Simulation summary

We ran DFT (PBEsol) on PbGeO₄ in I4₁md (remark: doubtful: the cell is unstable against strain in DFT) and found that its elastic constant C11 is 301.6 GPa, its elastic constant C12 is -13.77 GPa, its elastic constant C13 is 134.8 GPa, its elastic constant C33 is 398.3 GPa and its elastic constant C44 is 39.84 GPa. We ran DFT (PBEsol) on rutile tin dioxide in P4₂/mnm (+2% biaxial strain in the (100) plane) and found that its calculated smallest direct gap is 0.729 eV. Measurements on unstrained SnO2 (P42/mnm) find a band gap of 3.6 eV (300 K, optical). We ran HSE06 hybrid DFT on CdFr₂H₄ in I4/mmm (remark: doubtful: two programs disagree under PBEsol) and found that its lowest optical phonon at the zone centre (negative if imaginary) is -188.7 cm⁻¹. We ran r2SCAN+rVV10 on MnBiSe₂Br in Pnma (at 300 K) and found that its median free path (heat carriers) is 14 nm, its median speed (heat carriers) is 1.4 km/s and its median lifetime (heat carriers) is 11 ps. We ran HSE06 hybrid DFT on DyNdH₂I₄ in P-6m2 (remark: 4f levels left out) and found that its calculated band gap is 3.54 eV. We ran r2SCAN+rVV10 on amorphous boron-nitrogen (68 at.% B and 32 at.% N, density 3.021 g/cm³) (remark: a learned potential made the glass) and found that its harmonic heat capacity (100 K) is 0.0936 J/(g K), its harmonic heat capacity (150 K) is 0.253 J/(g K), its harmonic heat capacity (200 K) is 0.456 J/(g K), its harmonic heat capacity (250 K) is 0.667 J/(g K), its harmonic heat capacity (300 K) is 0.867 J/(g K) and its harmonic heat capacity (400 K) is 1.19 J/(g K). We ran r2SCAN meta-GGA on Sr4Cu2Al3 in C2/m and found that its width of hyperbolic range is 0.00 eV and its mean interband ε2 from 800 to 2500 nm is 32. We ran r2SCAN+U shifted to the HSE06 gap on VGdO₃ in Pc and found that its refractive index at 589 nm (at 25° from a) is 2.35, its refractive index at 589 nm (along b) is 2.38 and its refractive index at 589 nm (at 26° from c) is 2.41. When C₁₁H₉ClN₂O₂ in P-1 is calculated with HSE06 hybrid DFT, the calculated band gap is 3.93 eV. When Ca₄SrBa₃ in I4/mmm is calculated with r2SCAN meta-GGA, the nearest neighbours (Ba–Ca) is 4.16 Å and the nearest neighbours (Sr–Ca) is 4.16 Å. We ran r2SCAN with HSE06 band edges on the Si (111)–TiPt₈ interface (remark: this method failed its lab check) and found that its electron barrier is 0.45 eV and its hole barrier is 0.66 eV. We ran r2SCAN meta-GGA on La₂CF₂ in P-3m1 (remark: without LO-TO splitting) and found that its top optical phonon is 470 cm⁻¹. When interstitial O in Bi3(TeO6)(BO3) in P63 (in the growth that favours it most) is calculated with r2SCAN with HSE06 band edges, the formation energy with Fermi level in mid gap is 1.96 eV. When IrNi₉Fe₂ in P4/mmm is calculated with r2SCAN meta-GGA, the log moment slope with log volume is 0.61 and the hydrostatic bulk modulus is 222 GPa. We ran r2SCAN meta-GGA on InV₂ in I4/mmm and found that its unscreened plasma energy of free electrons is 2.75 eV, its least unscreened plasma energy over polarisations is 1.19 eV, its lowest plasmon is 13.88 eV, its sunlight absorbed by an opaque piece is 48 %, its daylight through a 10 nm film is 16 % and its width of hyperbolic range is 0.07 eV. When C₁₆H₁₂N₂O₅ in P-1 is calculated with r2SCAN+rVV10 shifted to the HSE06 gap, the refractive index at 589 nm (at 38° from b) is 1.80, the refractive index at 589 nm (at 42° from c) is 1.88 and the refractive index at 589 nm (at 27° from a) is 2.06.